First-principles data

Q: What does r²SCAN+U give for CuZnNiO3 in Cm (remark: the magnetic order is undecided)?
A: The net magnetic moment μ is 0.17 μ_B/atom.

Q: What does r²SCAN give for Ni3Pd4Cu2 in C2/m?
A: The net magnetic moment μ is 0.40 μ_B/atom.

Task: estimate the HSE result for CuGaSiSe4 in I-4.
Answer: net magnetic moment μ 0.00 μ_B/atom

Q: What does r²SCAN give for ThSc3Ru4 in R-3m?
A: The net magnetic moment μ is 0.00 μ_B/atom.

Q: What does r²SCAN give for FeIn in P4/mmm (remark: doubtful: it relaxed to a cell whose proportions differ from the given one's by over 8%)?
A: The net magnetic moment μ is 1.27 μ_B/atom.

Task: estimate the r²SCAN result for Ba3AgSn in P21/m.
Answer: net magnetic moment μ 0.00 μ_B/atom

Task: estimate the r²SCAN0 result for YGa in Cmcm.
Answer: net magnetic moment μ 0.12 μ_B/atom

Q: What does rev-vdW-DF2 give for K3Au3Sb2 in R-3m?
A: The net magnetic moment μ is 0.00 μ_B/atom.

Task: estimate the r²SCAN+U result for Sr5Ca3MnFe7O24 in Cm.
Answer: net magnetic moment μ 0.78 μ_B/atom

Task: estimate the r²SCAN result for LiPtH3 in Pm-3m.
Answer: net magnetic moment μ 0.00 μ_B/atom

Q: What does r²SCAN give for BaRh4Ir4Ga6Bi2 in P4/mmm?
A: The net magnetic moment μ is 0.00 μ_B/atom.

Task: estimate the HSEsol result for Ge15Si3Se28S8 in C2.
Answer: net magnetic moment μ 0.00 μ_B/atom

Task: estimate the rMS-RPBEl result for VSb4 in C2/c (remark: doubtful: it relaxed to a cell whose proportions differ from the given one's by over 8%).
Answer: net magnetic moment μ 0.56 μ_B/atom

Q: What does r²SCAN give for Zr3Au4Ga2 in C2/m?
A: The net magnetic moment μ is 0.00 μ_B/atom.

When CoNi3 (alloy, Fm-3m) is measured, the saturation moment per atom is 0.9625 μB (magnetic induction).
Q: What does LDA give for CoNi3 in Pmmn?
A: The net magnetic moment μ is 0.87 μ_B/atom.

In experiments on CoFe (Pm-3m), the saturation moment per atom is 2.42 μB (magnetization).
Task: estimate the mBEEF result for B2 CoFe in Pm-3m.
Answer: net magnetic moment μ 2.39 μ_B/atom